First-principles data

Measurements on PdTe2 (P-3m1) find a plasma energy of 4.5 eV (roughly, in the basal plane, at a low temperature, from the optical conductivity's spectral weight, on a single crystal). Measurements on unstrained PdTe2 (P-3m1) find a plasma energy of 4.5 eV (in the basal plane, 10 K, infrared reflectivity). DFT (PBEsol) gives 1T-PdTe$_2$ (biaxial ε$_∥$ = +1.2%, (0001) plane) a density of states within about 0.2 eV of the Fermi level of 0.482 states/eV per atom, a mean Fermi velocity of 6.521 10⁵ m/s, a Drude plasma energy (mean over directions) of 5.737 eV, a Drude plasma energy (in the basal plane) of 5.963 eV, a Drude plasma energy (along c) of 5.258 eV and a resistivity times mean free path, ρλ (mean over directions) of 12.48 10⁻¹⁶ Ω m².
DFT (PBEsol) predicts that WPdSi (F$\bar{4}$3m, #216) has a density of states within about 0.2 eV of the Fermi level of 1.669 states/eV per atom and a mean Fermi velocity of 2.339 10⁵ m/s.
DFT (PBEsol) gives NiCu5 (C2/m) (-1% biaxial strain in the (001) plane) a density of states within about 0.2 eV of the Fermi level of 0.412 states/eV per atom and an energy relative to the unstrained cell of 3.574 meV/atom.
revPBE gives A15 V3Pt (Pm-3n) a density of states within about 0.2 eV of the Fermi level of 1.363 states/eV per atom.
AM05 predicts that B2 CuY has a density of states within about 0.2 eV of the Fermi level of 0.587 states/eV per atom, a mean Fermi velocity of 5.761 10⁵ m/s, a Drude plasma energy (mean over directions) of 5.174 eV and a resistivity times mean free path, ρλ (mean over directions) of 11.26 10⁻¹⁶ Ω m².
PW91 predicts that V2WCN2 (P3m1) has a density of states within about 0.2 eV of the Fermi level of 0.248 states/eV per atom.
RPBE predicts that TaMoCS (P3m1, #156) has a density of states within about 0.2 eV of the Fermi level of 0.433 states/eV per atom and a mean Fermi velocity of 5.209 10⁵ m/s.
DFT (LDA) gives Li$_2$RhGa (F$\bar{4}$3m, #216) (keeping the Li$_2$AuGa lattice) a density of states within about 0.2 eV of the Fermi level of 0.354 states/eV per atom and a mean Fermi velocity of 7.315 10⁵ m/s.
DFT (PBE) gives Ti$_3$NbN$_4$ (P4/mmm, #123) a density of states within about 0.2 eV of the Fermi level of 0.423 states/eV per atom.
revPBE predicts that B2 WMo (Pm-3m) has a density of states within about 0.2 eV of the Fermi level of 0.521 states/eV per atom, a mean Fermi velocity of 6.242 10⁵ m/s, a Drude plasma energy (mean over directions) of 7.396 eV and a resistivity times mean free path, ρλ (mean over directions) of 7.336 10⁻¹⁶ Ω m².
DFT (PBEsol) predicts that rock-salt HfC (+2% biaxial (001) strain at constant perpendicular cell length) has a density of states within about 0.2 eV of the Fermi level of 0.146 states/eV per atom, a Drude plasma energy (mean over directions) of 3.480 eV, a Drude plasma energy (in the basal plane) of 3.500 eV, a Drude plasma energy (along c) of 3.441 eV, a resistivity times mean free path, ρλ (mean over directions) of 28.26 10⁻¹⁶ Ω m² and a resistivity times mean free path, ρλ (in the basal plane) of 27.96 10⁻¹⁶ Ω m².
DFT (PBEsol) gives ZrLi (Pm$\bar{3}$m, #221) (keeping the ZrRu lattice) a density of states within about 0.2 eV of the Fermi level of 1.004 states/eV per atom, a mean Fermi velocity of 3.362 10⁵ m/s, a Drude plasma energy (mean over directions) of 4.761 eV and a resistivity times mean free path, ρλ (mean over directions) of 9.145 10⁻¹⁶ Ω m².
DFT (PBEsol) predicts that InBNSb (R3m) has a density of states within about 0.2 eV of the Fermi level of 0.129 states/eV per atom, a shear modulus (Hill average) of 46.77 GPa, a Young's modulus (Hill average) of 120.7 GPa, an elastic constant C11 of 176.1 GPa, an elastic constant C12 of 66.58 GPa and an elastic constant C13 of 41.61 GPa.
In experiments on unstrained Ti (P63/mmc), the plasma energy is 2.52 eV (Drude fit by eye to infrared optical constants). DFT (PBEsol) gives fcc Ti (biaxial ε$_∥$ = +0.8%, (111) plane) a density of states within about 0.2 eV of the Fermi level of 1.670 states/eV per atom, a mean Fermi velocity of 3.508 10⁵ m/s, a Drude plasma energy (mean over directions) of 5.953 eV, a Drude plasma energy (in the basal plane) of 5.978 eV, a Drude plasma energy (along c) of 5.901 eV and a resistivity times mean free path, ρλ (mean over directions) of 5.334 10⁻¹⁶ Ω m².
r2SCAN+rVV10 gives MnCoB$_2$ (Pmn2$_1$, #31) a density of states within about 0.2 eV of the Fermi level of 0.373 states/eV per atom, a spin polarisation near the Fermi level of -52.30 % and a largest spin moment on one atom of 2.316 μB.
rev-vdW-DF2 gives a sheet of PbGeCTe (R3m, #160) (3-layer) a density of states within about 0.2 eV of the Fermi level of 0.242 states/eV per atom.
vdW-DF gives Ga$_2$PAs (R$\bar{3}$m, #166) (keeping the Al$_2$PAs lattice) a density of states within about 0.2 eV of the Fermi level of 0.502 states/eV per atom and a mean Fermi velocity of 7.855 10⁵ m/s.
DFT (r2SCAN) predicts that fcc La (Fm-3m) has a density of states within about 0.2 eV of the Fermi level of 1.819 states/eV per atom, a mean Fermi velocity of 4.340 10⁵ m/s, a Drude plasma energy (mean over directions) of 5.501 eV and a resistivity times mean free path, ρλ (mean over directions) of 7.870 10⁻¹⁶ Ω m².
Experimentally, unstrained TiB2 (P6/mmm) has a Young's modulus of 560 GPa (ceramic, >95% dense), a C11 of 690 GPa (single crystal), a C12 of 48.98 GPa (single crystal, 300 K) and a C13 of 98.4 GPa (single crystal, 300 K, rectangular parallelepiped resonance). Experimentally, unstrained TiB2 (hexagonal, P6/mmm) has a shear modulus of 259 GPa (average shear modulus). DFT (PBEsol) gives TiB$_2$ (P6/mmm, #191) (keeping the MgB$_2$ lattice) a density of states within about 0.2 eV of the Fermi level of 0.138 states/eV per atom, a shear modulus (Hill average) of 192.9 GPa, a Young's modulus (Hill average) of 411.6 GPa, an elastic constant C11 of 514.5 GPa, an elastic constant C12 of 40.48 GPa and an elastic constant C13 of 22.65 GPa.
DFT (PBEsol) predicts that KTaS$_3$ (Pm$\bar{3}$m, #221) has a density of states within about 0.2 eV of the Fermi level of 0.357 states/eV per atom.
DFT (r2SCAN) predicts that Mo2AsB (P-6m2) (on the lattice of Mo2AsP) has a density of states within about 0.2 eV of the Fermi level of 0.463 states/eV per atom and a mean Fermi velocity of 3.925 10⁵ m/s.
DFT (PBEsol) predicts that Ta2WN3 (P-62m) has a density of states within about 0.2 eV of the Fermi level of 0.489 states/eV per atom, a shear modulus (Hill average) of 143.3 GPa, a Young's modulus (Hill average) of 376.8 GPa, an elastic constant C11 of 491.7 GPa, an elastic constant C12 of 279.2 GPa and an elastic constant C13 of 215.2 GPa.
DFT (LDA) predicts that Hf$_2$ZrC$_2$N (I4mm, #107) has a density of states within about 0.2 eV of the Fermi level of 0.205 states/eV per atom.
DFT (PBEsol) predicts that a (010)-oriented In$_3$AuSn surface (Cm, #8) (5.2 Å thick film) has a density of states within about 0.2 eV of the Fermi level of 0.437 states/eV per atom.